melt-quenched amorphous Ga₀.₄O₀.₆, point defect Li_Ga by hybrid DFT (HSE06) (remark: this method failed its lab check; a learned potential made the glass) -> standard deviation over sites of the transition level above valence band (0/-1) 0.36 eV, standard deviation over sites of the transition level above valence band (-1/-2) 0.22 eV, standard deviation over sites of the transition level above valence band (0/-2) 0.26 eV
Y₅GaGe₃ (Cm) by hybrid DFT (HSE06) -> volume 24.0 Å³/atom
In₂AlP₂As (P3̄m1), on the lattice of In2AlP2Sb by DFT-PBEsol -> density of states within about 0.2 eV of the Fermi level 0.476 states/eV per atom
UCdO4 (Cmmm), (010) surface, 10.6 Å film by hybrid DFT (HSE06) -> computed band gap 3.80 eV
C₇Cl₅N (Pc) by G0W0+BSE -> binding energy of the lowest direct exciton 1.608 eV, energy of the lowest bright exciton 4.063 eV, refractive index at 589 nm with excitons 1.845
Y₆CSe₂ (P2₁/c) by r2SCAN+rVV10 -> electrons per atom (filled shells, Y 4d) 2.1, band centre from the Fermi level (filled shells, Y 4d) -1.94 eV, electrons per atom (filled shells, C 2p) 3.3, band centre from the Fermi level (filled shells, C 2p) -2.46 eV, electrons per atom (filled shells, Se 4p) 4.5, band centre from the Fermi level (filled shells, Se 4p) -5.02 eV
ammonium beryllium phosphate (Pna2₁) by DFT (r2SCAN) -> distance to the next valence band 0.03 eV
BaAgCuPb2 (P4/nmm) by HSE12 -> volume 27.0 Å³/atom
SrAlSiH (P3m1) by DFT (r2SCAN) -> largest shear thickness coupling k2 2.4 %, largest clamped film e31f 0.41 C/m², largest harvesting figure 1.1 GPa
Sr₂Rh₃Sb (R3̄m) by DFT (r2SCAN) -> computed band gap 0.00 eV
Nb₅Sb₄ (I4/m) by DFT (r2SCAN) -> volume 21.5 Å³/atom; vs observed: volume 21.02 Å³/atom (diffraction)
Ca2HfNbN4 (P2/m) by hybrid DFT (HSE06) -> volume 12.4 Å³/atom
hcp Zn (P63/mmc) by BEEF-vdW -> elastic constant C66 60.0 GPa; vs observed: C66 63 GPa (single crystal)
I-Cu2WS4 (I-42m), S vacancy by r2SCAN+rVV10 with HSE06 band edges -> zero phonon line (electron capture at charge +1) 1.93 eV, relaxation energy (electron capture at charge +1) 0.30 eV, mean phonon energy (electron capture at charge +1) 13 meV, lower bound on the Huang Rhys factor (electron capture at charge +1) 23.7, classical barrier to nonradiative capture (electron capture at charge +1) 2.21 eV, emission peak if radiative (electron capture at charge +1) 1.63 eV
Ba₂Zr₇O₁₆ (R3̄), n-type conduction by HSE06 + SOC -> highest power factor over relaxation time (300 K) 10 ×10¹⁰ W/(m K² s), highest power factor over relaxation time (600 K) 13 ×10¹⁰ W/(m K² s), highest power factor over relaxation time (900 K) 15 ×10¹⁰ W/(m K² s)
CaIr₂O₆ (P3̄1m), point defect V_Ca⁰, Ca-rich by DFT (r2SCAN) -> unrelaxed formation energy 9.22 eV, change of net moment 2 μB
AgPd₂F₁₁ (Ibam) by r2SCAN+rVV10 (remark: elastically unstable) -> elastic constant (C11) 85.6 GPa, elastic constant (C12) 19.0 GPa, elastic constant (C13) 34.0 GPa, elastic constant (C22) 25.3 GPa, elastic constant (C23) 3.7 GPa, elastic constant (C33) 53.3 GPa
Mg₀.₅Ni₀.₅Ta₂O₆ (P4₂/mnm), chemically disordered alloy by r2SCAN+U -> mixing energy 0.0 meV/atom, interaction parameter -0.001 eV per shared site, net spin moment 0.00 μB/atom, density 8.11 g/cm³, volume above Vegard's law 0.0 %
magnesium selenite (Pnma), point defect N_O, site 4c at 0.07 0.25 0.82 by r2SCAN with HSE06 band edges -> zero phonon line (electron capture at charge 0) 3.40 eV, relaxation energy (electron capture at charge 0) 0.83 eV, mean phonon energy (electron capture at charge 0) 70 meV, lower bound on the Huang Rhys factor (electron capture at charge 0) 11.9, classical barrier to nonradiative capture (electron capture at charge 0) 1.99 eV, emission peak if radiative (electron capture at charge 0) 2.57 eV
Fe₂Co₂Ni (R3m) by SevenNet-l3i5 (machine-learned potential) -> formation energy 0.05 eV/atom
HgInUBr₆ (P3̄1c) by r2SCAN+U -> energy above hull 195 meV/atom, density 4.47 g/cm³
CuMg₂V₂O₈ (P2₁/c), at 300 K by DFT (r2SCAN) -> median free path (heat carriers) 39 nm, median speed (heat carriers) 3.6 km/s, median lifetime (heat carriers) 9.9 ps
Ba₇Sc(BO₃)₆ (R3̄) by DFT (r2SCAN) -> mean phonon frequency 426 cm-1, Debye temperature of the mean phonon frequency 817 K, widest phonon gap 234 cm-1, zero point energy 79.2 meV/atom, isochoric specific heat at 298 K 0.417 J/(g K)
CaTiO3 (R-3) by DFT (r2SCAN) -> energy above hull 49 meV/atom, cohesive energy 6.46 eV/atom, density 3.73 g/cm³; vs observed: CaTiO3 (orthorhombic, Pnma): density 4.1 g/cm³
double perovskite calcium orthotellurate(0 1 0) surface, outermost layer O, subsurface O and CaO, from the bulk band edges by hybrid DFT (HSE06) -> surface ionization energy 7.51 eV
V₁₂Sn₃Sb (Pmmm) by DFT (r2SCAN) -> resistivity times mean free path along worst axis 53.9 ×10⁻¹⁶ Ω m²
Mg₄Cu₂In₃ (C2/m) by DFT (r2SCAN) -> volume 20.0 Å³/atom
LaAuPb (P6₃/mmc) by DFT (r2SCAN) -> volume 27.8 Å³/atom
dipotassium disulfide (P6̄m2) by DFT (r2SCAN) -> lowest optical phonon at the zone centre (negative if imaginary) 105.8 cm⁻¹, mean lattice thermal conductivity at 300 K 1.305 W/(m K), lattice thermal conductivity across the c axis at 300 K 1.456 W/(m K), mean lattice thermal conductivity at 300 K with a single isotope of each element 1.307 W/(m K)
Pnma BaCu2Se2(101) on Fd-3m Ge(111) by r2SCAN+rVV10 with HSE06 band edges -> valence offset (film less substrate) -0.902 eV, conduction offset (film less substrate) 0.117 eV
PbNiF₆ (R3̄) by r2SCAN+U -> formation energy -2.19 eV/atom
BiAlO2S (P4mm) by r2SCAN+D3(BJ) -> volume 15.1 Å³/atom